Simulation summary

HSE06 hybrid DFT run on CaAl2Si2-type As2BaMg2 (P-3m1, No. 164) finished: computed band gap = 1.67 eV
r²SCAN+rVV10 run on rhombohedral P2PbRb2S6 (R-3m, No. 166) finished: n-type DOS effective mass = 0.18 m₀, conduction-band effective DOS at 300 K = 1.8e+18 cm⁻³, E_CB2 − E_CB1 = 1.04 eV, effective mass (holes) = 0.19 m₀, hole density-of-states effective mass = 0.20 m₀, effective valence band density of states (300 K) = 2.2e+18 cm⁻³
r2SCAN meta-GGA run on Ag2PdAl (I4/mmm) finished: atomic volume = 15.8 Å3/atom
HSE06 hybrid DFT run on MnInBr2Cl (P21/m) finished: largest unsigned sphere-projected magnetic moment among manganese sites = 4.45 μ_B
r2SCAN meta-GGA run on rhombohedral AuBa3Pt8 (R3m, No. 160) finished: optical dielectric constant (real part, 633 nm) = 1.5, absorptive part ε2 of the complex permittivity for 633 nm light = 26
r2SCAN meta-GGA run on tetragonal NbSi2Zr2 (P4/mbm, No. 127) finished: plasma frequency = 3.62 eV, root-mean-square Fermi velocity = 5.02 ×10⁵ m/s, ρ0 × λ = 19.3 ×10⁻¹⁶ Ω m², lowest plasma frequency ωp = 3.33 eV, Drude plasma energy (maximum over directions) = 3.75 eV, best-axis ρλ = 18.2 ×10⁻¹⁶ Ω m²
Boltzmann equation in r²SCAN+U run on orthorhombic CoFeO5P (Pnma, No. 62) finished: proportion of κ_lat due to intermode phonon tunnelling at 300 K (Boltzmann transport, r²SCAN+U) = 13.93 %, average phonon linewidth-to-frequency ratio at 300 K from the Boltzmann transport equation with r2SCAN+U = 2.42 %
DFT (PBEsol) run on monoclinic AuBi2In6(110) (P2/m, No. 10), 7.6 Å film finished: work function = 4.02 eV
MGGAC run on monoclinic Bi3S4Se2Y (Pm, No. 6) finished: computed band gap = 1.73 eV
r²SCAN+rVV10 run on C20H16N2O (P-1) finished: atomic volume = 9.2 Å3/atom
HSE06 hybrid DFT run on monoclinic AgCl6CoRb (C2, No. 5) finished: largest unsigned sphere-projected magnetic moment among cobalt sites = 2.69 μ_B, largest unsigned sphere-projected magnetic moment among silver sites = 0.63 μ_B, largest unsigned sphere-projected magnetic moment among chlorine sites = 0.23 μ_B
r2SCAN meta-GGA run on tetragonal Mn4Ni15Ta (P4/mmm, No. 123) finished: E_f = -0.23 eV per atom
rVV10 run on tetragonal Co4FeMn3 (P4/mmm, No. 123) finished: bulk modulus B0 = 194 GPa
r2SCAN meta-GGA run on monoclinic CuNbTe2(001) (P2_1/m, No. 11), 6.9 Å film finished: D(E) averaged from about 0.2 eV below to about 0.2 eV above EF = 0.242 states/eV per atom
rVV10 run on monoclinic Se2Te (C2, No. 5), -3% uniaxial strain along [010] (remark: doubtful: it relaxed to a cell whose proportions differ from the given one's by over 8%) finished: lowest optical-branch frequency at the BZ center (negative for an imaginary mode) = 91.39 1/cm
HSE06 hybrid DFT run on hexagonal MnMoN2 (P6_3/mmc, No. 194) finished: computed band gap = 1.25 eV
r²SCAN + SOC run on monoclinic AsP3Si2Zn2 (C2, No. 5), holes finished: maximum PF/τ at 300 K = 14 ×10¹⁰ W/(m K² s), maximum PF/τ at 600 K = 46 ×10¹⁰ W/(m K² s), maximum PF/τ at 900 K = 82 ×10¹⁰ W/(m K² s)
r2SCAN meta-GGA run on tetragonal Ag2F6Rh (P4_2/mnm, No. 136) finished: computed energy gap for the semiconducting spin direction = 2.21 eV
DD-r²SCANH run on Ruddlesden–Popper Sr3Ti2O7 (I4/mmm) finished: computed largest gap near EF = 3.904 eV, computed HOMO-LUMO energy gap ΔEHL = 3.904 eV [expt.: band gap 3.2 eV (layered perovskite)]
r2SCAN meta-GGA run on tetragonal AuPd2Sc2 (P4/mbm, No. 127) (remark: elastically unstable) finished: volumetric mass density = 9.15 g/cm³
r2SCAN meta-GGA run on tetragonal AlPd5Sn (P4/mmm, No. 123) finished: optical dielectric constant (real part, 633 nm) = -7.8, absorptive part ε2 of the complex permittivity for 633 nm light = 16
r²SCAN with HSE06 band edges run on α-Ge3N4, Ge_N, site 6c at 0.0 0.68 0.04, in equilibrium with the phases into which the crystal would decompose (remark: further charges may be stable) finished: defect formation energy E^f for a mid-gap Fermi level = 4.42 eV
r²SCAN+rVV10 run on orthorhombic PtSe5Ta (Cmcm, No. 63) finished: volume-normalized absorption cross section of a small nanosphere in water (400–700 nm) = 14 μm²/μm³, volume-normalized absorption cross section of a small nanosphere in water (700–1350 nm) = 5.7 μm²/μm³
r²SCAN+rVV10 with HSE06 band edges run on AgMg2AlTe4 (I-42m), Be on Al's site, in the growth that favours it most finished: energy of formation for net charge 0 with the electron chemical potential at the VBM = 1.05 eV, energy of formation for net charge -1 with the electron chemical potential at the VBM = 1.52 eV
r2SCAN meta-GGA run on monoclinic PdS3Se2Y6 (C2/m, No. 12) finished: resistivity–mean free path product along the worst axis = 38.5 ×10⁻¹⁶ Ω m²
r2SCAN meta-GGA run on orthorhombic CaGa4Pt (Cmcm, No. 63) finished: volumetric mass density = 7.71 g/cm³, decomposition energy (negative if stable) = 35 meV per atom, atomisation energy per atom = 3.80 eV per atom, DOS at EF = 0.28 per eV per atom
r²SCAN+rVV10 run on hexagonal P3Y7 (P6_3mc, No. 186) finished: per-atom electron population of the occupied Y(4d) states = 2.1, yttrium 4d band centre (filled states only, Fermi level at zero) = -1.83 eV, per-atom electron population of the occupied P(3p) states = 3.9, phosphorus 3p band centre (filled states only, Fermi level at zero) = -3.57 eV
r2SCAN meta-GGA run on tetragonal AgAlGeS4 (I-4, No. 82) finished: highest infrared-active longitudinal optical mode frequency = 471 1/cm
r²SCAN+rVV10 run on hexagonal AuCs3O (P6_3/mmc, No. 194) finished: hull distance = 0.0 meV per atom, atomisation energy per atom = 2.67 eV per atom, volumetric mass density = 5.71 g/cm³, spin-orbit-corrected formation energy per atom = -0.846 eV per atom
r²SCAN+SOC run on hexagonal Br3CsMn (P6_3/mmc, No. 194) (remark: not the ground state) finished: largest local magnetic moment (spin contribution) = 4.504 μ_B, maximum absolute m_orb over all atomic sites = 0.006 μ_B [expt.: ordered moment 3.3 μB (for Mn, neutron diffraction)]
r²SCAN+D3(BJ) run on 2H-SnS2 (P-3m1) (remark: doubtful: two programs disagree under rVV10) finished: c-axis lattice thermal conductivity at 300 K = 2.240 W m⁻¹ K⁻¹ [expt.: SnS2 (P-3m1): thermal conductivity 3.45 W/(m K) (nanostructure, 16 nm, in the basal plane, 295 K, microfabricated thermoelectric measurement platform)]
r2SCAN meta-GGA run on orthorhombic AsGeZr (Pnma, No. 62) finished: resistivity–mean free path product along the worst axis = 44.3 ×10⁻¹⁶ Ω m²